Calculated properties

1. Sr2AsBr (space group R-3m): DFT-LDA atomic volume 30.3 Å3/atom
2. CsBaBr3 (space group Pnma): DFT (PBEsol) atomic volume 39.9 Å3/atom
3. Zn3Ag4Zr2 (space group Fmmm): r2SCAN meta-GGA atomic volume 16.9 Å3/atom
4. ThK2I2Br4 (space group C2/m): rev-vdW-DF2 atomic volume 42.7 Å3/atom
5. SrCuCrSe3 (space group P21/m): r2SCAN meta-GGA atomic volume 21.9 Å3/atom
6. AlBaAs2O8 (space group P-3m1): SCAN+rVV10 atomic volume 14.6 Å3/atom
7. Ti2ZrPb3O9 (space group P4/mmm), at 1.5 GPa: r2SCAN meta-GGA atomic volume 12.9 Å3/atom
8. Sr2CAs2ClBr (space group Cm), -1% uniaxial strain along [010]: SevenNet-0+D3(BJ) (machine-learned potential) (remark: doubtful: it relaxed to a cell whose proportions differ from the given one's by over 8%) atomic volume 26.8 Å3/atom
9. Ni2ZrSi2 (space group I4/mmm), +2.4% biaxial strain in the (001) plane: r2SCAN+SOC atomic volume 13.9 Å3/atom [experiment: unstrained Ni2ZrSi2 (I4/mmm): volume 13.61 Å³/atom (diffraction)]
10. PuTl2NaF6 (space group C2/m): r2SCAN meta-GGA atomic volume 18.0 Å3/atom
11. Ga11ZnCo4 (space group P2/m): DFT (PBEsol) atomic volume 15.1 Å3/atom
12. PtIrO4 (space group Cmmm): r2SCAN meta-GGA atomic volume 10.8 Å3/atom
13. Hf6CN2 (space group P-31m): r2SCAN meta-GGA atomic volume 15.8 Å3/atom
14. PdNi2Co (space group R-3m): PET-OMat-S (machine-learned potential) atomic volume 12.1 Å3/atom
15. Pt3Fe4Mn (space group Pm), +2% biaxial strain in the (001) plane: SevenNet-0 (machine-learned potential) (remark: doubtful) atomic volume 13.3 Å3/atom
16. CoCuS2 (space group P21/m): r2SCAN meta-GGA atomic volume 16.0 Å3/atom